Computed values

| Compound | Symmetry | Case | Functional | Remark | Calculated minimum direct band gap [eV] | measured |
|---|---|---|---|---|---|---|
| LiSO3F | C2/m | - | HSE06+D3(BJ) | - | 8.197 | - |
| K7AgO4 | Imm2 | - | DFT-PBEsol | - | 0.518 | - |
| AgAlO2 | Pna21 | -3.6% biaxial strain in the (001) plane | hybrid DFT (HSE06) | - | 2.603 | - |
| AgCuBrI | P3m1 | - | QSGW | - | 3.005 | - |
| Ca4MgTe5 | Immm | - | HISS | - | 3.035 | - |
| wurtzite AlAs | - | uniaxially strained by -1.2% along [0001] | GW (G0W0@HSE06) | - | 2.848 | unstrained AlAs (F-43m): smallest direct gap 3.02 eV (at room temperature) |
| RbLiCdSe2 | I-4m2 | using the RbLiCdS2 cell parameters | hybrid DFT (HSE06) | - | 2.646 | - |
| Cd2Pb3Sn3S8 | Pmm2 | uniaxially strained by +1% along [100] | hybrid DFT (HSE06) | - | 0.218 | - |
| W3MoS2Se6 | P3m1 | biaxially strained by +0.75% in the (0001) plane | SCAN | - | 0.624 | - |
| KLi2P | R-3m | - | GW (G0W0@HSE06) | - | 1.957 | - |
| 2H-WS2 | - | biaxially strained by -1% in the (0001) plane | GFN1-xTB (tight binding) | doubtful: it relaxed to a cell whose proportions differ from the given one's by over 8% | 2.314 | unstrained WS2 (P63/mmc): smallest direct gap 1.98 eV (300 K, A exciton transition energy, exciton binding not added) |
| Ag2Au2SnPbO4 | C2 | -0.5% biaxial strain in the (001) plane | DFT-PBEsol | - | 0.631 | - |
| NaCa2SbO | P4/mmm | - | DD-RSH-CAM | - | 1.406 | - |
| NaZrPO5 | C2/c | - | DFT-PBEsol | - | 4.102 | - |
| HgZn4Te5 | R3m | at 1 GPa | DD-r2SCANH+SOC | - | 1.226 | - |
| Sr3Al3Si2SbO14 | P321 | (0001)-plane biaxial strain: +1.5%, cell clamped out of plane | RS-DDH | - | 7.333 | - |